{"formula": "MnBO₄", "sg": "I4̄, no. 82", "xc": "PBE", "D_calc [g cm⁻³]": 2.84, "energy above the convex hull of competing phases [meV atom⁻¹]": 104, "cohesive energy [eV per atom]": 5.50}
{"formula": "Mg3PbS4", "sg": "Pm-3m", "xc": "PET-OMAD-S (machine-learned potential)", "G_H [GPa]": 40.89, "E_Hill [GPa]": 102.0, "max. Γ phonon freq. (computed cell) [1/cm]": 263.8, "mixing energy relative to PbS and MgS in the Fm3̄m structure [meV atom⁻¹]": 139.0, "Voigt-Reuss-Hill Poisson ratio ν_VRH": 0.248, "longitudinal sound speed in the polycrystalline material [km s⁻¹]": 5.359}
{"formula": "In₂GaAs₃", "sg": "I4̄m2, no. 119", "case": "on the lattice of In2GaSb3", "xc": "PBEsol", "mean nearest-neighbour distance [Å]": 2.747, "mean bond length between the As site and its 4 nearest neighbours [Å]": 2.767}
{"formula": "rhombohedral potassium niobium oxide", "sg": "R3m, no. 160", "xc": "LAK", "elastic modulus C33 [GPa]": 209.6, "elastic modulus C44 [GPa]": 29.24, "Voigt-Reuss-Hill Poisson ratio ν_VRH": 0.343, "longitudinal sound speed in the polycrystalline material [km s⁻¹]": 6.107, "transverse elastic wave velocity in the polycrystal [km s⁻¹]": 2.983, "Debye temperature from elastic constants [K]": 420.0}
{"formula": "wurtzite AlN", "sg": "P63mc", "case": "at 3 GPa", "measured": "AlN (P63mc) at ambient pressure: volume = 10.43 Å³/atom (diffraction)", "xc": "PBE", "V/N [Å³ per atom]": 10.5}
{"formula": "CaLa2Pt3Bi4", "sg": "I-42d", "xc": "r2SCAN", "magnetic moment per atom [μ_B/atom]": 0.00}
{"formula": "fluorite-type lanthanum dihydride", "sg": "Fm3̄m, no. 225", "case": "-1.5% biaxial strain in the (001) plane", "measured": "unstrained LaH2 (Fm-3m): resistivity = 30 μΩ cm (295 K)", "xc": "r2SCAN", "intrinsic resistivity at 300 K [uOhm cm]": 21.0}
{"formula": "IrGeAs", "sg": "Pmn2₁, no. 31", "xc": "r2SCAN", "D_calc [g cm⁻³]": 11.03, "energy above the convex hull of competing phases [meV atom⁻¹]": 6, "cohesive energy [eV per atom]": 5.03}
{"formula": "La₂NiGe₂", "sg": "C2/m, no. 12", "xc": "r2SCAN", "calculated band gap [eV]": 0.00}
{"formula": "TaNbMoC₂", "sg": "R3m, no. 160", "xc": "r2SCAN", "lowest zone-centre optic mode frequency (negative when imaginary) [1/cm]": 105.8}
{"formula": "K2PdPt2Se4", "sg": "Fmmm", "xc": "r²SCAN+rVV10", "magnetic moment per atom [μ_B/atom]": 0.00}
{"formula": "Zr₅In₃B", "sg": "P6₃/mcm, no. 193", "xc": "PBEsol", "D_calc [g cm⁻³]": 7.49, "density of states at the Fermi level [per eV per atom]": 0.65}
{"formula": "SnO:Na (N_Na = 10^19.7 cm⁻³, T_growth = 250 °C, anion share = 1)", "xc": "Our DFT code (r²SCAN)", "log10 of the p-type carrier density in 1/cm³": 19.72, "supersaturation in energy terms [eV]": 0.135}
{"formula": "WS2, doped with 10^18.5 cm⁻³ Nb, grown at 650 °C with anion share 0.3", "xc": "VASP (PBEsol)", "log10 of the p-type carrier density in 1/cm³": 17.94, "acceptor ionization energy E_A [eV]": 0.110, "log10 concentration at the solubility limit (at./cm³)": 20.22, "supersaturation in energy terms [eV]": -0.699}
{"formula": "Cs₂Te (caesium telluride)", "sg": "Pnma, no. 62", "xc": "r2SCAN", "high-frequency dielectric constant ε_∞ (r2SCAN)": 3.79}
{"formula": "ScInGaN3", "sg": "P3m1", "case": "+2.25% biaxial strain in the (0001) plane, other dimensions held", "xc": "PW91", "calculated band gap [eV]": 1.36}